Simulation summary

Formula & Symmetry & Case & Method & Remark & Result & experiment \\
\hline
rhombohedral Cu$_{3}$Ba$_{2}$ & R$\bar{3}$m, rhombohedral & - & DFT (r2SCAN) & - & resistivity times mean free path along worst axis 23.5 ×10⁻¹⁶ Ω m² & - \\
orthorhombic Co$_{2}$O$_{3}$ (cobalt sesquioxide) & Pbca, orthorhombic & - & r2SCAN+U & - & energy above hull 66 meV/atom; density 6.60 g/cm³ & Co2O3 (hexagonal): density 5.18 g/cm³ \\
monoclinic RuCo$_{5}$La$_{12}$ & C2/m, monoclinic & - & r2SCAN+rVV10 & - & electrons per atom (filled shells, La 5d) 2.2; band centre from the Fermi level (filled shells, La 5d) -1.66 eV; electrons per atom (filled shells, La 4f) 0.2; band centre from the Fermi level (filled shells, La 4f) -1.47 eV; electrons per atom (filled shells, Co 3d) 8.0; band centre from the Fermi level (filled shells, Co 3d) -1.61 eV & - \\
trigonal MoCs$_{2}$I$_{3}$Br$_{3}$ & P$\bar{3}$m1, trigonal & +2% isotropic strain within the (0001) plane & r2SCAN+rVV10 & - & density of states within about 0.4 eV of the Fermi level 0.487 states/eV per atom; spin polarisation near the Fermi level 76.65 %; largest spin moment on one atom 1.964 μB & - \\
Ho2Hg3Pb3 & Pmmm & - & DFT (r2SCAN) & - & density 12.65 g/cm³; energy above competing phases 4 meV/atom; states at Fermi level 0.46 per eV per atom & - \\
orthorhombic Zn$_{5}$Ni$_{5}$Ca$_{2}$ & Pmmm, orthorhombic & - & DFT (r2SCAN) & - & plasma frequency 4.57 eV; rms Fermi velocity 5.15 ×10⁵ m/s; resistivity times mean free path 13.1 ×10⁻¹⁶ Ω m²; lowest plasma frequency 3.20 eV; highest plasma frequency 6.46 eV; resistivity times mean free path along best axis 7.42 ×10⁻¹⁶ Ω m² & - \\
PdSe$_{2}$ monolayer contacted by IrTe$_{2}$ & - & - & r2SCAN+rVV10 with HSE06 band edges & this method failed a lab check: a barrier's change between two contacts, against spectra & electron barrier 1.19 eV; hole barrier 1.06 eV & - \\
MnPtPd2 & P4/mmm & - & DFT (LDA) & - & lowest optical phonon at the zone centre (negative if imaginary) 135.3 cm⁻¹ & - \\
BaAg$_{5}$(10$\bar{1}$0) contact to NaCl(100) & - & - & r2SCAN+rVV10 with HSE06 band edges & this method failed a lab check: a barrier's change between two metals on one substrate & electron barrier 2.47 eV; hole barrier 4.21 eV & - \\
tetragonal Ta$_{2}$Se & P4/nmm, tetragonal & uniaxially strained by -2.4% along [110], zero transverse strain & HSE06+D3(BJ) & - & calculated band gap 0.00 eV & unstrained Ta2Se (P4/nmm): band gap 0 eV (a metal, no gap) \\
Tm5Hg2Te2 & Cmce & - & r2SCAN+rVV10 & 4f moments left out & largest atomic moment 0.07 μB; magnetisation 0.04 T; size of the spin polarisation at Fermi level 52 %; lead of parallel spins over the best other order 5 meV per magnetic atom & - \\
tetragonal ZnBr$_{2}$ (zinc dibromide) & I4$_{1}$/acd, tetragonal & Br self-interstitial (Br$_\text{i}$), at the allowed chemical potentials that minimize its formation energy & r2SCAN+rVV10 with HSE06 band edges & - & formation energy with Fermi level in mid gap 2.81 eV & - \\
rhombohedral Ce$_{3}$LiNa$_{4}$S$_{8}$ & R$\bar{3}$m, rhombohedral & - & DFT (r2SCAN) & - & site moments (Ce) 0.39 μB & - \\
Sr2Pt2O7 & Fd-3m & - & DFT (r2SCAN) & - & magnetisation 0.16 T; spin polarisation at Fermi level -77 % & - \\
triclinic Ti$_{3}$FeBaNa$_{2}$KSi$_{4}$O$_{18}$ & P1, triclinic & - & r2SCAN+U & - & hole mass (along a) 5.4 m_e & - \\
Zn3TeO6 & R3 & - & DFT (r2SCAN) & - & static dielectric constant 15.7 & - \\